First-principles data

Compound, Space group, Method, Formation energy from the elements [eV atom⁻¹], measured
Cu2WSe4, I-42m, r2SCAN+rVV10, -0.36, -
Co2VGa, Fm-3m, revPBE, -0.29, "formation enthalpy = -113.6 kJ/mol (powder, 298 K, high-temperature direct synthesis calorimetry)"
VGe2, #70, HSE06, -0.14, -
Mg2PbSnSe4, #25, PBEsol, -0.83, -